{"formula": "gamma-InSe", "sg": "R3m", "case": "sheet, 1 layer", "xc": "PBE+D3(BJ)", "cleavage energy [J/m²]": 0.3}
{"formula": "AsCsFe2Si", "sg": "I4mm", "xc": "MACE-MPA-0 (machine-learned potential)", "bulk modulus [GPa]": 41}
{"formula": "pyrochlore AlF3", "measured": "AlF3 (R-3c): formation enthalpy -1510.4 kJ/mol (single crystal, 298.15 K, fluorine combustion calorimetry)", "xc": "r2SCAN+rVV10", "formation energy per atom [eV atom⁻¹]": -3.9}
{"formula": "CGe5Si4Zr2", "sg": "P3m1", "xc": "DFT (PBEsol)", "remark": "doubtful: it includes the strain energy of another functional's geometry", "formation energy per atom [eV atom⁻¹]": 0.3}
{"formula": "delafossite AgO2Sc", "xc": "the Bethe-Salpeter equation (on r2SCAN's bands)", "lowest singlet exciton binding energy from the Bethe–Salpeter equation [eV]": 0.360, "first bright exciton energy above S_1 [meV]": 0.000, "offset above S_1 of the lowest singlet exciton that is not optically dark [meV]": 0.000, "total oscillator strength f_tot of the first bright exciton [per nm³]": 10.21, "first bright exciton's oscillator strength in its most strongly absorbed polarisation [per nm³]": 15.3}
{"formula": "PtRuSi2Zr", "sg": "I-4m2", "xc": "SevenNet-0 (machine-learned potential)", "lowest zone-centre optic mode frequency (negative when imaginary) [cm^-1]": 78.47}
{"formula": "Al2GaInN12Sc8", "sg": "P-1", "case": "neutral vacant scandium site (site 1 of 4), cell size N_atoms = 24", "xc": "DFT (LDA)", "remark": "doubtful", "cell spin magnetic moment [μB]": 0.008, "maximum local spin moment [μB]": 0.006}
{"formula": "La2MgO10Si3", "sg": "P-1", "xc": "DFT (r2SCAN)", "net magnetic moment μ [μ_B/atom]": 0.0}
{"formula": "C3H3O3N3", "sg": "R32", "xc": "optB86b-vdW", "net magnetic moment μ [μ_B/atom]": 0.0}
{"formula": "cubic BaF2", "sg": "Fm-3m", "case": "at 10 GPa", "measured": "BaF2 (fluorite, Fm-3m) at ambient pressure: smallest direct gap 11.0 eV (single crystal, Γ15-Γ1 interband transition, above exciton peak, reflection spectra)", "xc": "GW (G0W0@PBE)", "computed direct gap E_g,dir [eV]": 10.31}
{"formula": "C29Cs4", "sg": "P2/m", "xc": "DFT (PBEsol)", "computed electronic band gap [eV]": 0.0}
{"formula": "PtSnSr", "sg": "Pnma", "xc": "DFT (PBE)", "density [g/cc]": 8.91, "energy above the convex hull of competing phases [meV per atom]": -99, "cohesive energy [eV atom⁻¹]": 4.29, "D(E_F) [per eV per atom]": 0.419}
{"formula": "CFLa2", "sg": "P-3m1", "xc": "DFT (r2SCAN)", "energy above the convex hull of competing phases [meV per atom]": 24, "D(E_F) [per eV per atom]": 0.42}
{"formula": "Co7O10", "sg": "C2/m", "xc": "r2SCAN+rVV10", "density [g/cc]": 5.97, "energy above the convex hull of competing phases [meV per atom]": 140, "cohesive energy [eV atom⁻¹]": 4.99, "D(E_F) [per eV per atom]": 0.45}
{"formula": "BaCsS6Ta2", "sg": "Cm", "xc": "hybrid DFT (HSE06)", "computed min. direct gap [eV]": 0.99}
{"formula": "ilmenite TiFeO3", "sg": "R-3", "case": "-1% uniaxial strain along [0001]", "xc": "SevenNet-0 (machine-learned potential)", "elastic strain energy [meV per atom]": 0.400, "uniaxial tensile stress (negative in compression) [GPa]": -1.187}
{"formula": "SeZn", "case": "ε_biax = +1% in the (111) plane", "measured": "unstrained SeZn (zincblende, F-43m): highest zone-centre phonon 207 cm⁻¹ (Raman scattering)", "xc": "DFT (PBE)", "remark": "without LO-TO splitting", "highest phonon wavenumber at q = 0 (without LO–TO splitting) [cm^-1]": 193}
{"formula": "AsRhV", "sg": "Pnma", "xc": "DFT (r2SCAN)", "net magnetic moment μ [μ_B/atom]": 0.0}
{"formula": "CrF3KO2", "sg": "Pmm2", "xc": "r2SCAN+rVV10", "density [g/cc]": 2.75, "energy above the convex hull of competing phases [meV per atom]": 207, "cohesive energy [eV atom⁻¹]": 4.12}
{"formula": "Cu2CoSnS4", "sg": "I-42m", "xc": "DFT (PBEsol)", "remark": "not the ground state", "DOS near E_F (about ±0.2 eV) [states/eV per atom]": 0.470, "spin polarisation near the Fermi level [%]": -43.00, "maximum local spin moment [μB]": 1.844}
{"formula": "Lu4Nb3O16Sb", "sg": "C2", "xc": "DFT (r2SCAN)", "density [g/cc]": 7.87, "energy above the convex hull of competing phases [meV per atom]": 15, "cohesive energy [eV atom⁻¹]": 6.73}
{"formula": "Al3Ru2", "sg": "I4/mmm", "xc": "DFT (PBEsol)", "phonon-induced electrical resistivity parallel to the basal plane at 300 K [micro-ohm cm]": 6.820, "ρ_c (phonon-limited, 300 K) [micro-ohm cm]": 22.05, "electron-phonon coupling parameter": 0.166, "electronic mean free path at T = 300 K [nm]": 21.20}
{"formula": "AlN", "measured": "band gap 6.2 eV (wurtzite, 298 K)", "xc": "GW (G0W0@PBE)", "computed electronic band gap [eV]": 5.8}
{"formula": "TiTaGe2", "sg": "P4mm", "xc": "PET-MAD-S 1.6 (machine-learned potential)", "elastic stiffness constant C44 [GPa]": 22.74, "Hill-averaged Poisson ratio": 0.310, "polycrystalline longitudinal elastic wave velocity v_l [km s⁻¹]": 4.649, "polycrystalline shear wave velocity [km s⁻¹]": 2.439, "elastic Debye temperature θ_D [K]": 318.3}
{"formula": "Heusler TiFe2Sn", "sg": "Fm-3m", "xc": "DFT (PBEsol)", "DOS near E_F (about ±0.2 eV) [states/eV per atom]": 0.262, "⟨v_F⟩ [10⁵ m/s]": 1.571, "G_VRH [GPa]": 116.9, "polycrystalline Young's modulus (Hill) [GPa]": 295.1, "elastic stiffness constant C11 [GPa]": 361.5, "elastic stiffness constant C12 [GPa]": 129.8}
{"formula": "γ-AlHO2", "sg": "Cmc2_1", "xc": "PBE0", "computed electronic band gap [eV]": 8.0}
{"formula": "hexagonal diamond Si", "sg": "P63/mmc", "case": "+1% biaxial strain in the (0001) plane", "measured": "unstrained Si (4-layer polytype, P63/mmc): band gap 1.2 eV (optical transmission)", "xc": "GW (G0W0@PBE)", "computed electronic band gap [eV]": 0.9}
{"formula": "GeN3P", "sg": "Cc", "xc": "DFT (r2SCAN)", "formation energy per atom [eV atom⁻¹]": -0.3}
{"formula": "C3Si2Ti", "sg": "I-4m2", "case": "+3% (001) biaxial strain, out-of-plane dimension fixed", "xc": "DFT (PBEsol)", "avg. NN distance r_NN [Å]": 1.954, "minimum first-shell distance around Si [Å]": 1.930, "longest Si bond length in the first coordination shell [Å]": 1.954}
{"formula": "BiHgTl3", "sg": "R3m", "xc": "PBEsol, quasi-harmonic to first order", "mean linear thermal expansivity at 300 K calculated with the PBEsol functional [10⁻⁶/K]": 34.1, "PBEsol Grüneisen parameter γ at 300 K": 2.59, "PBEsol thermal pressure coefficient at 300 K [MPa/K]": 3.80}
{"formula": "InNb2Sb3", "sg": "P-4m2", "xc": "DFT (r2SCAN)", "density [g/cc]": 8.41, "cohesive energy [eV atom⁻¹]": 3.99, "D(E_F) [per eV per atom]": 0.332}
{"formula": "cubic perovskite GeI3Rb", "case": "temperature: 300", "xc": "self-consistent phonons (a learned potential corrected by PBEsol, on DFT's structure as the potential relaxed it when warm)", "dynamical stabilization temperature (SCPH, PBEsol-corrected potential) [K]": 630}